When GaHfPd2 (space group P63/mmc, hexagonal) is calculated with r2SCAN, the volume is 16.8 Å³ per atom.

When ZnAg2Br4 (space group I-4, tetragonal) is calculated with optB88-vdW, the volume is 29.3 Å³ per atom.

When Bi2Te3 (space group R-3c) is calculated with r2SCAN, the volume is 38.5 Å³ per atom. In experiments on Bi2Te3 (R-3m), the volume is 33.87 Å³/atom (diffraction).

We ran optB88-vdW on CuV5 (space group Cmmm, orthorhombic) and found that its volume is 13.2 Å³ per atom.

We ran HSE06 on Mo2MgO4 (space group F-43m, cubic) and found that its volume is 11.0 Å³ per atom.

We ran PBEsol on WC-type ZrSe and found that its volume is 19.4 Å³ per atom.

We ran SevenNet-0 (machine-learned potential) on PtSrO3 (space group R-3, rhombohedral) and found that its volume is 14.4 Å³ per atom.

We ran r2SCAN on ordered CuIn0.5Al0.5Se2 (space group I-42m, tetragonal) and found that its volume is 23.0 Å³ per atom.